DFT results

According to GFN1-xTB (tight binding), Ge3Si2C in P3m1 (+2% equibiaxial strain in (10-10)) has a volume of 20.2 Å3/atom.
According to DFT-r2SCAN, cubic double perovskite Sr2GaSbO6 (remark: has imaginary modes) has a softest phonon mode frequency (negative if unstable) of -121 cm^-1 and a frequency of the highest phonon mode of 816 cm^-1.
At the r2SCAN with HSE06 band edges level, an Y substitutional on Ca (YCa) in CaAu2O4 in I41/a (at the chemical potentials of the host's decomposition phases) (remark: further charges may be stable) shows a defect formation energy ΔH_D,q (q = +1, E_F = E_V) of -1.43 eV.
According to r2SCAN+rVV10, CmBr4 in P-1 has a closest Br–Br contact distance of 2.44 Å and a shortest Cm–Br bond length of 2.83 Å.
According to DFT-r2SCAN, Ru-99 Moessbauer spectrometry of Sc6RuZn3 in P21/m has an isomer shift at Ru nuclei with respect to a metallic Ru absorber of 0.10 mm/s, a signed quadrupole coupling constant (QCC) of Ru of 0.65 mm/s, a main component V_zz of the EFG tensor at Ru of 8.39 ×10²¹ V/m² and a η of the EFG at Ru of 0.70.
According to DFT-r2SCAN, Zr9Mo4Pd in P63/mmc has an imaginary part of the interband dielectric function at 0.5 eV of 113, an imaginary part of the interband dielectric function at 0.75 eV of 70, an imaginary part of the interband dielectric function at 1 eV of 51, an imaginary part of the interband dielectric function at 1.25 eV of 42, an imaginary part of the interband dielectric function at 1.5 eV of 39 and an imaginary part of the interband dielectric function at 2 eV of 27.
According to r2SCAN+U, SrCoWO6 in C2 has a splitting between the top valence band and the next same-spin band of 0.07 eV.
According to GW (G₀W₀@r2SCAN), MgBe2S3 in Cc has a calculated VBM–CBM gap of 4.93 eV.
At the r2SCAN+rVV10 level, LaYTe3 in Cmcm shows an elastic stiffness C11 of 95.5 GPa, an elastic stiffness C12 of 35.3 GPa, an elastic stiffness C13 of 33.6 GPa, an elastic stiffness C22 of 72.5 GPa, an elastic stiffness C23 of 40.9 GPa and an elastic stiffness C33 of 89.3 GPa.
At the DFT-HSE06 level, the α-UOF4 (10-10) surface (a half-occupied layer of F termination above 2 O, from the bulk band edges) shows a conduction band minimum below the vacuum level of 6.78 eV.
Measurements on Sr2V2O7 (P-1) find a band gap of 2.97 eV (powder, UV-visible absorption edge). According to DFT-PBEsol, Sr2V2O7 in C2/m has a calculated VBM–CBM gap of 3.25 eV.
According to DFT-r2SCAN, Cu2SiSe2Te in Imm2 (lattice parameters set to Cu2GeSe2Te values) has an average nearest-neighbour interatomic distance of 2.392 Å and a mean bond length between the Si site and its 4 nearest neighbours of 2.459 Å.
According to r2SCAN + SOC, p-type carriers in chalcopyrite MgSnSb2 (remark: The undoped crystal's own electrons and holes change the coefficient by 10 μV/K or more up to 10¹⁹ per cm³ at 900 K, and the second set's often at heavier doping and lower temperature too. Those values hang on the gap, and on giving electrons and holes the same relaxation time. r2SCAN usually makes a gap too narrow. HSE06 gives these bands a gap of 0.85 eV) has a maximum power factor per unit relaxation time (PF/τ) at 300 K of 5.1 ×10¹⁰ W/(m K² s), a maximum power factor per unit relaxation time (PF/τ) at 600 K of 15 ×10¹⁰ W/(m K² s) and a maximum power factor per unit relaxation time (PF/τ) at 900 K of 29 ×10¹⁰ W/(m K² s).
At the DFT-r2SCAN level, SrAuGa4 in Cmcm shows an imaginary part of the interband dielectric function at 0.5 eV of 102, an imaginary part of the interband dielectric function at 0.75 eV of 70, an imaginary part of the interband dielectric function at 1 eV of 57, an imaginary part of the interband dielectric function at 1.25 eV of 50, an imaginary part of the interband dielectric function at 1.5 eV of 39 and an imaginary part of the interband dielectric function at 2 eV of 26.
At the r2SCAN+U and HSE06 level, La2MgVO6 in R-3 (remark: has imaginary modes) shows a high-frequency dielectric constant of 4.71, a refractive index of 2.17, a birefringence of 0.040, a R (below E_g) of 0.136, an electronic polarisability of 15.7 Å³ per formula unit and a max. polar LO freq. of 712 cm^-1.
At the DFT-r2SCAN level, PuSe2 in P4/nmm shows a Pu 6d partial density of states at the Fermi level per eV per Pu atom of 0.068, a Pu 5f partial density of states at the Fermi level per eV per Pu atom of 1.44 and a Se 4p partial density of states at the Fermi level per eV per Se atom of 0.16.